Computed values

Crystal; Space group; System; Functional; Remark; Calculated band gap [eV]; experiment
VRu4Si3; P4/mmm; -; r2SCAN; -; 0.00; -
CoPt; -; (001) film, about 7 Å thick, with Ni for the outermost Pt; HSE06; -; 0.00; -
Au5Zn4; P63/mcm; -; r2SCAN; -; 0.00; -
face-centered cubic Kr; -; -; HSE06; -; 8.69; band gap 11.7 eV (solid, from Wannier series limit, n=2 and 3 lines, optical exciton series)
Ta2W3Ru2; R-3m; -; HSE06; -; 0.00; -
monoclinic Cs2LaPuSe4; #10; -; HSE06; -; 2.05; -
rhombohedral Hf2S3; #148; -; HSE06; -; 0.00; -
orthorhombic TiCl2I; #63; -; HSE06+D3(BJ); doubtful: the cell's symmetry or starting geometry may have kept it from a lower structure; 0.00; -
orthorhombic BaBiO2Cl; #63; -; HSEsol; -; 4.24; band gap 3.71 eV (powder, UV-vis diffuse reflectance)
monoclinic BiSc6Se5; #12; -; r2SCAN; -; 0.00; -
rhombohedral CoO2; #166; -; HSE06+D3(BJ); doubtful; 2.41; -
monoclinic Bi2SiO5; #15; -; HSE06; -; 4.22; -
tetragonal Sr2Ag2NiO2Se2; #139; (100) facet, 7.9 Å thick film; HSE06; doubtful; 0.64; -
Cd4MgS3Te2; R3m; -; HISS+SOC; -; 0.85; -
rhombohedral Sn2TeBr2; #166; -; HSE06; -; 1.56; -
triclinic C6H14CuN4O12; #2; -; r²SCAN+rVV10; -; 1.68; -
hexagonal EuZnGe; #194; -; HSE06; -; 0.00; -
rhombohedral SrSn2N2; #166; -; HSE06; -; 1.65; -
orthorhombic SiO2; #72; under an applied pressure of 6 GPa; HSE06+D3(BJ); -; 7.09; SiO2 (phase not stated) at ambient pressure: band gap 9.0 eV (300 K)
monoclinic ScAg2BiS4; #10; -; AK13; -; 1.45; -
wurtzite CdO; -; uniaxially strained by -1% along [1-100]; vdW-DF; -; 0.00; unstrained CdO (Fm-3m): optical gap 2.5 eV
rhombohedral Cd2Zn2SeTe3; #160; -; TASK; -; 1.40; -
Zn4Si3GeO12; P-1; -; DSH; -; 6.47; -
rhombohedral Li2SrMgCl6; #146; -; r2SCAN; -; 6.31; -
BaYCuSe3; Cmcm; -2% biaxial strain in the (001) plane; PBEsol; -; 0.71; -
RhPt3Zn4; P4/mmm; -; HSEsol; -; 0.00; -
K3La(BO3)2; Pnnm; -; HSE06; -; 4.69; -
ZnSnSb2; I-42d; -; HISS; -; 0.91; band gap 0.4 eV (chalcopyrite)
tetragonal Rb2OsO4; #121; (101) facet, 5.1 Å thick film; HSE06; -; 2.56; -
triclinic BaCuHg2F8; #2; -; HSE06; -; 3.74; -
rhombohedral Bi2O3; #167; -; r²SCANh; -; 3.32; Bi2O3 (β): band gap 2.75 eV (powder, particles about 150 nm)
trigonal RhAg; #164; in the RhPd lattice; LDA (VWN)+SOC; -; 0.00; -